According to r2SCAN+SOC, WSe₂ (tungsten(IV) selenide) (P6̄m2) has an E_g (r2SCAN+SOC) of 1.13 eV. As measured, WSe2 (2H, P63/mmc) has a band gap of 1.2 eV. According to hybrid DFT (HSE06), LaIrAs2 (Cmcm) has a calculated band gap with SOC of 0.00 eV.